We ran DFT-r2SCAN on Rh2AuSi [P4/mmm] and found that its lightness (L*) is 80, its CIE 1976 a* coordinate is -1, its CIELAB b* is 2 and its C*ab is 3.
We ran r²SCAN+rVV10 on monoclinic HfSe2S [P2_1/m] and found that its layer exfoliation energy is 21.7 meV/Å^2, its energy per atom required to isolate a layer from the bulk is 52 meV atom⁻¹ and its depth of the monolayer valence band maximum below the vacuum level is 5.76 eV.
We ran r²SCAN+rVV10 on monoclinic Rb2PaPuSe4 [P2/m] and found that its magnetic moment per atom is 0.88 μB/atom.
We ran DFT-r2SCAN on cubic V6CoAs [Pm-3] and found that its free-carrier plasma frequency is 2.90 eV, its Fermi velocity vF (rms) is 1.91 ×10⁵ m/s, its product of resistivity and mean free path is 12.8 ×10⁻¹⁶ Ω m² and its current spin polarization is -27 %.
When Se 3d in monoclinic Nb2Se3 [P2_1/m] (reference: 2H-NbSe2, in space group 194) is calculated with DFT-r2SCAN, the binding energy relative to the Fermi level is 53.99 eV, the core-level binding energy shift is 0.89 eV, the core-level shift excluding final-state screening is 0.73 eV and the final-state contribution to the core-level shift is 0.15 eV.
When cubic Ru2ZrSi [Fm-3m] (at 300 kelvin) is calculated with DFT-r2SCAN, the cutoff frequency for 50% of the phonon heat transport in 100 nm grains is 157 1/cm and the cutoff frequency for 90% of the phonon heat transport in 100 nm grains is 235 1/cm.
We ran DFT-r2SCAN on hexagonal CaTa4O11 [P6_322] and found that its powder SHG coefficient is 0.00 pm/V and its max. d_SHG (all polarizations parallel) is 0.00 pm/V.
We ran r²SCAN+SOC on holes in LiSbF4 [P213] (remark: The holes are so heavy that they may hop rather than move in bands, which the calculation assumes) and found that its 900 K Seebeck coefficient when doped to 1e+18 carriers per cubic centimeter is 850 μV/K, its 900 K Seebeck coefficient when doped to 1e+19 carriers per cubic centimeter is 652 μV/K, its 900 K Seebeck coefficient when doped to 1e+20 carriers per cubic centimeter is 453 μV/K and its 900 K Seebeck coefficient when doped to 1e+21 carriers per cubic centimeter is 252 μV/K.
When holes in ferroelectric LiTaO3 [R3c] is calculated with r²SCAN+SOC, the highest power factor normalised by the relaxation time at room temperature is 24 ×10¹⁰ W/(m K² s), the highest power factor normalised by the relaxation time at 600 K is 37 ×10¹⁰ W/(m K² s) and the highest power factor normalised by the relaxation time at 900 K is 42 ×10¹⁰ W/(m K² s).
When rhombohedral Li4MnTi3S8 [R-3m] is calculated with DFT-r2SCAN, the magnitude of e²qQ/h at the Ti site is 7.19 MHz and the highest nuclear quadrupole resonance frequency of titanium is 1.51 MHz.
When tetragonal K2Ca2PAs [P4mm] is calculated with DFT-PBEsol, the minimum optical phonon frequency ω_min at the Γ point (imaginary modes negative) is 48.77 1/cm, the ⟨ε∞⟩ is 5.738 and the directionally averaged long-wavelength refractive index is 2.395.
We ran DFT-r2SCAN on monoclinic hafnium oxide and found that its rigidity modulus is 103 GPa and its modulus of elasticity is 265 GPa. Experimentally, it has a shear modulus of 109.2 GPa (powder, sonic resonance at room temperature) and a Young's modulus of 240 GPa (monoclinic, 298 K).
When Si [Cm] is calculated with DFT-HSE06, the calculated Eg is 1.78 eV. In the lab, Si (phase not stated) shows a band gap of 1.12 eV (near room temperature).
When orthorhombic Y5Ge4 [Cmce] (at 300 kelvin) is calculated with DFT-r2SCAN (remark: metallic, and in good metals electrons carry most of the heat; the lattice part leaves out scattering by electrons, so may be too high), the electronic thermal conductivity from the Wiedemann–Franz law at room temperature is 6.7 W/m-K, the lattice thermal conductivity (kL) is 2.3 W/m-K, the κL (isotopically pure) is 2.3 W/m-K, the κL at 100 nm grain size is 1.8 W/m-K, the lattice thermal diffusivity is 1.4 mm²/s, the constant-volume heat capacity is 1.64 MJ/(m³ K) and the heat-capacity-weighted phonon–phonon linewidth in per cent of frequency is 1.3.
We ran r²SCAN+rVV10 on monoclinic AuS (gold monosulfide) [C2/m] (nonmagnetic calculation) and found that its mass density is 8.87 g/cm^3 and its E_coh is 3.52 eV atom⁻¹.
We ran HSE06+D3 on tetragonal Bi15Po2O16Cl15 [P4mm] and found that its formation energy is -1.25 eV atom⁻¹.